DFT results

Formula  Space group  System  Method  Remark  Result  measured
trigonal CsRb5BaBi4Zr4O18  P3m1  -  r²SCAN  -  calculated VBM–CBM gap 2.26 eV  -
trigonal Fr2NaCoH6  P-3m1  -  r²SCAN  -  B/G 1.64; longitudinal wave velocity 2.24 km s⁻¹; vt 1.30 km s⁻¹; average sound velocity 1.44 km s⁻¹; Debye temperature θD 162 K; κph,min 0.38 W/(m K)  -
trigonal BaRhSiO6  P312  -  SevenNet-l3i5 (machine-learned potential)  -  wavenumber of the lowest-lying optical phonon at the Brillouin zone centre (negative if imaginary) 89.72 cm⁻¹  -
cubic copper(110)/monoclinic gadolinium tantalate (001) junction, fit 3  -  -  r2SCAN+rVV10  -  shortest interfacial contact distance 1.96 Å; potential step due to the interface dipole 0.561 eV  -
tetragonal Na2CuSiS4  I-4  -  r²SCAN  -  local magnetic moment on Cu 0.42 μ_B; local magnetic moment on S 0.08 μ_B  -
rhombohedral MnSiO3  R-3  biaxial ε∥ = -0.8%, (0001) plane  HSE  -  out-of-plane strain ε⊥ for the (0001) orientation 0.520 %  -
tetragonal SrY2Mg3  P4/mmm  -  r²SCAN  metallic, and in good metals electrons carry most of the heat  B/G 1.64; longitudinal wave velocity 4.48 km s⁻¹; vt 2.60 km s⁻¹; average sound velocity 2.88 km s⁻¹; Debye temperature θD 275 K; κph,min 0.55 W/(m K)  -
2H-WS2  P63/mmc  -  r2SCAN+rVV10  without LO-TO splitting  ω_max(Γ) 442 cm⁻¹  highest zone-centre phonon 438.3 cm⁻¹ (powder, 300 K, infrared reflectance)
hexagonal Mg2Zr2GaAl  P-6m2  -  r²SCAN  -  reflectivity at 450 nm 50 %; reflectivity at 550 nm 48 %; reflectivity at 633 nm 50 %; reflectivity at 650 nm 51 %  -
(0001)-oriented trigonal Cu2BN surface  P-3m1  -  r²SCAN  -  work function φ 4.15 eV  -
triclinic FeCoB2  P1  -  GGA-PBEsol  -  density 7.442 g/cm^3; mean distance to the closest neighbouring atom 1.963 Å; length of lattice vector a 4.934 Å; unit-cell parameter b 4.938 Å; lattice parameter c 5.485 Å  -
orthorhombic InNbO4  Pnc2  positive charge carriers (holes)  HSE06+SOC  -  peak thermoelectric power factor per relaxation time at 300 K 16 ×10¹⁰ W/(m K² s); peak thermoelectric power factor per relaxation time at 600 K 29 ×10¹⁰ W/(m K² s); peak thermoelectric power factor per relaxation time at 900 K 37 ×10¹⁰ W/(m K² s)  -
Ga2TaNb2S6  R32  -  r2SCAN+rVV10  -  Ga 4s PDOS per atom integrated over occupied states 1.7; gallium 4s band centre (filled states only, Fermi level at zero) -3.98 eV; Ga 4p PDOS per atom integrated over occupied states 1.2; Ta 5d PDOS per atom integrated over occupied states 3.9; Nb 4d PDOS per atom integrated over occupied states 4.2; niobium 4d band centre (filled states only, Fermi level at zero) -2.99 eV  -
rhombohedral DyNi3Al9  R32  -  r²SCAN  -  number of electrons outside the atoms per formula unit 0.53  -
tetragonal PtZnAl4  I41/amd  -  r²SCAN  -  average Bader volume per Pt atom 39.2 Å³; average Bader volume per Zn atom 28.4 Å³; average Bader volume per Al atom 8.9 Å³  -
orthorhombic (H3O)HSO4  P212121  -  r2SCAN+rVV10  -  Vzz(S) 4.20 ×10²¹ V/m²; S-site field-gradient asymmetry parameter 0.06; modulus of the sulfur nuclear quadrupole coupling e²Qq/h 7.04 MHz; highest nuclear quadrupole resonance frequency of sulfur 3.52 MHz  -